Calculated properties

Experiment gives GaNbO4 (C2) a volume of 12.59 Å³/atom (diffraction). At the r2SCAN+U level, GaNbO4 (I41md) shows an average volume per atom of 10.9 A^3/atom.